Calculated properties

## V2Te2O9 (P21/c), interstitial V
r2SCAN with HSE06 band edges results
remark: further charges may be stable
emission width at 300 K (electron capture at charge +5): 0.46 eV

## Cd3HgS2Se2 (R3m)
GGA-PBEsol results
lowest optical phonon at the zone centre (negative if imaginary): 23.92 cm⁻¹

## Ca₃Ga₂N₄ (C2/c, monoclinic), T = 300 K
r²SCAN results
lattice thermal conductivity: 4.7 W/(m K)
isotopically pure lattice thermal conductivity: 4.8 W/(m K)
lattice thermal conductivity in 100 nm grains: 3.4 W/(m K)
lattice thermal diffusivity: 1.9 mm²/s
isochoric heat capacity: 2.44 MJ/(m³ K)
heat capacity weighted anharmonic linewidth percent of frequency: 2.3

## BaNiPuS₄ (P-1, triclinic)
HSE results
theoretical least direct gap: 0.76 eV

## In₂TeSe₂ (I4₁md, tetragonal)
r²SCAN results
refractive indices for light polarised (across c): 2.467
refractive indices for light polarised (along c): 2.387

## Ce₃W₂N₆ (I4/mmm, tetragonal)
r²SCAN results
resistivity times mean free path along worst axis: 83.0 ×10⁻¹⁶ Ω m²

## Ga₂GeCl₈ (C2/m, monoclinic)
r2SCAN+rVV10 shifted to the HSE06 gap results
refractive index at 589 nm (along b): 1.84
refractive index at 589 nm (at 22° from c): 1.92
refractive index at 589 nm (at 16° from a): 1.94

## La₃Ni₂Cu₄ (C2/m, monoclinic)
r²SCAN results
mean Bader basin volume (La): 22.4 Å³
mean Bader basin volume (Ni): 19.2 Å³
mean Bader basin volume (Cu): 18.8 Å³

## CaBi₂SnO₆ (R3, rhombohedral)
DFT-LDA results
volume: 14 Å³ per atom

## Ba₃S₂ (R-3m, rhombohedral)
r2SCAN+rVV10 results
electrons per atom (filled shells, Ba 5p): 6.0
band centre from the Fermi level (filled shells, Ba 5p): -14.63 eV
electrons per atom (filled shells, S 3p): 5.5
band centre from the Fermi level (filled shells, S 3p): -3.81 eV

## Ba₂Pt (P4₂/mnm, tetragonal)
r²SCAN results
bulk modulus: 26 GPa

## BiOS (Cmce, orthorhombic), (310) facet
r2SCAN+rVV10 results
surface energy: 0.6 J/m²

## RhSbS4 (C2/m), at 300 K
r2SCAN+rVV10 results
cubic forces at classical thermal displacements percent of harmonic: 14
four phonon percent of heat carrying phonons scattering: 4
tunnelling percent of conductivity: 0.00

## NbV2Mn3 (P4/mmm)
r²SCAN results
states at the Fermi level: 0.45 per eV per atom

## amorphous Zn₀.₆₅Ge₀.₂₅Ga₀.₁O₁.₃
r²SCAN results
remark: a learned potential made the glass
static dielectric constant: 11.0

## C₂₁H₁₇AsO (P2₁, monoclinic)
r2SCAN+rVV10 shifted to the HSE06 gap results
refractive index at 589 nm (at 14° from a): 1.78
refractive index at 589 nm (along b): 1.94
refractive index at 589 nm (at 12° from c): 2.37

## 18H-silicon carbide
r²SCAN results
electron density of states mass: 1.0 m_e
effective density of conduction states at 300 K: 2.7e+19 per cm³
distance to the next conduction band: 0.10 eV
hole mass: 1.7 m_e
hole density of states mass: 2.1 m_e
effective density of valence states at 300 K: 7.7e+19 per cm³
measured: SiC (α, hexagonal, P63mc): hole mass 1 m_e

## cubic cesium lead bromide (Pm-3m, cubic)
GGA-PBEsol results
hole mass (harmonic mean over directions): 0.134 m_e
measured: CsPbBr3 (Pnma): hole mass 0.24 m_e (single crystal, angle-resolved photoelectron spectroscopy)

## SbBO₄ (I4₁/amd, tetragonal)
r²SCAN results
volume: 9 Å³ per atom

## Co₃CuAl₃ (Cm, monoclinic)
GGA-PBEsol results
remark: doubtful
volume: 12 Å³ per atom

## MgHgBeS₃ (Imm2, orthorhombic), biaxial ε_∥ = -1.5%, (001) plane
GGA-PBEsol results
lowest optical phonon at the zone centre (negative if imaginary): 33.88 cm⁻¹

## Hf2N2S (P-3m1), Si on N's site, in the growth that favours it most
r2SCAN with HSE06 band edges results
remark: further charges may be stable
formation energy with Fermi level at valence band top (charge +3): 1.61 eV
formation energy with Fermi level at valence band top (charge +2): 2.74 eV
formation energy with Fermi level at valence band top (charge +1): 3.91 eV
formation energy with Fermi level at valence band top (charge 0): 5.35 eV
formation energy with Fermi level at valence band top (charge -1): 6.94 eV

## Sr₂FeO₃ (Immm, orthorhombic)
HSE results
sizes of the largest moments within atomic spheres (Fe): 3.40 μB
measured: Sr2FeO3 (phase not stated): ordered moment 3.1 μB (for Fe)

## SrCdCu4O6 (Pmm2), +1.2% biaxial strain in the (001) plane
r²SCAN results
lowest optical phonon at the zone centre (negative if imaginary): 53.07 cm⁻¹

## Co on GaSb(110)
r2SCAN with HSE06 band edges results
remark: this method failed a lab check: a barrier's change between two contacts on one III–V crystal; this method failed a lab check: a barrier's change between two nitrides or other such compounds on Si or Ge
electron barrier: 0.355 eV
hole barrier: 0.182 eV

## C₈H₂₄Cl₂N₂O (C2/c, monoclinic)
r2SCAN+rVV10 results
bulk modulus: 15 GPa

## tetragonal FePt(001) on rhombohedral CuGaO₂(01-12)
r2SCAN+rVV10 with HSE06 band edges results
remark: this method failed a lab check: a barrier's change between two metals on one substrate
electron barrier: 1.18 eV
hole barrier: 1.26 eV

## TiTaMnRu (P4mm, tetragonal)
r²SCAN results
states at the Fermi level: 0.21 per eV per atom

## PaSc₂Os₃ (P-3m1, trigonal)
r²SCAN results
theoretical band gap with spin-orbit coupling: 0.00 eV

## Ba₂ZrTiO₆ (Fm-3m, cubic), Zr-site vacancy, at the allowed chemical potentials that minimize its formation energy
r2SCAN with HSE06 band edges results
formation energy with Fermi level at valence band top (charge +1): 3.19 eV
formation energy with Fermi level at valence band top (charge -1): 6.01 eV
formation energy with Fermi level at valence band top (charge -4): 8.93 eV

## V₄MoIr₅ (P4/mmm, tetragonal)
r²SCAN results
states at the Fermi level per eV per atom of its element (V 3d): 1.13
states at the Fermi level per eV per atom of its element (Mo 4d): 0.64
states at the Fermi level per eV per atom of its element (Ir 5d): 0.36

## SrSi2-type barium disilicide, substitutional Re on the Si site, 1/16 substitution
r²SCAN results
remark: doubtful: the moment doesn't fit the electron count, so bands are partly filled on this k-mesh
theoretical widest gap near the Fermi level: 0.244 eV
theoretical gap between filled and empty levels: 0.000 eV
measured: undoped BaSi2 (orthorhombic BaSi2 type, Pnma): band gap 1.3 eV (300 K, indirect)